First-principles data

perovskite RbCuF3 (No. 140) | r2SCAN | net magnetic moment 0.00 μB/atom
Na2RuO3(111) slab (No. 15), O termination above O and Na3Ru | r2SCAN | surface energy 1.15 J/m2
MnAuF6 (C2/c) | HSE06 | sizes of the largest moments within atomic spheres (Mn) 2.56 μB | sizes of the largest moments within atomic spheres (Au) 0.60 μB
AlB2-type ZrB2 | r2SCAN | compliances at 0 K (S11 + S12) 1.81 1/TPa | compliances at 0 K (S13) -0.49 1/TPa | compliances at 0 K (S33) 2.58 1/TPa
CaNi2AgZn2 (No. 164), on the lattice of CaAu2AgZn2 | PBEsol | lowest optical phonon at the zone centre (negative if imaginary) 56.24 cm⁻¹
MgZnInSn (P3m1) | SOGGA | theoretical band gap 0.00 eV
wurtzite AlN (No. 186), Ti_Al, in the growth that favours it most | r2SCAN with HSE06 band edges | formation energy with Fermi level in mid gap 1.16 eV
LaRh2P2 (No. 129), v_La^×, 40-atom cell | r2SCAN | mean outward shift of the defect site's first shell of neighbours -0.018 Å | largest shift of a host atom 0.067 Å
baddeleyite (ZrO2), Mg_i | r2SCAN with HSE06 band edges (remark: further charges may be stable) | zero phonon line (hole capture at charge +1) 4.38 eV | relaxation energy (hole capture at charge +1) 0.84 eV | mean phonon energy (hole capture at charge +1) 69 meV | lower bound on the Huang Rhys factor (hole capture at charge +1) 12.3 | classical barrier to nonradiative capture (hole capture at charge +1) 3.72 eV | emission peak if radiative (hole capture at charge +1) 3.54 eV
ThPd (No. 62) | r2SCAN | bulk modulus 106 GPa
TaPt (R-3m) | PBEsol | Drude plasma energy (along c) 5.158 eV | resistivity times mean free path, ρλ (mean over directions) 7.503 10⁻¹⁶ Ω m² | resistivity times mean free path, ρλ (in the basal plane) 6.093 10⁻¹⁶ Ω m² | resistivity times mean free path, ρλ (along c) 13.97 10⁻¹⁶ Ω m² | energy relative to the P4/mmm structure 305.8 meV/atom | Poisson's ratio (Hill average) 0.324
La2Ir3AgGe4 (No. 115) | r2SCAN | states at the Fermi level 0.47 per eV per atom
Cs3Na2NpCl9 (No. 164) | r2SCAN+rVV10 | effective density of valence states at 300 K 6.6e+20 per cm³ | distance to the next valence band of its spin 0.00 eV | distance to the valence top of the other spin 0.00 eV
MgHgS2 (No. 26) | r2SCAN | electron Frohlich coupling 0.977 | electron polaron binding 28 meV | electron polaron mass 0.24 m_e | hole Frohlich coupling 2.21 | hole polaron binding 66 meV
Co2SiO4 (Pnma) | r2SCAN+U | volume 10.6 Å³/atom; vs experiment: volume 10.62 Å³/atom (diffraction)
Hf3VC2As2 (No. 156) | r2SCAN | formation energy -0.95 eV/atom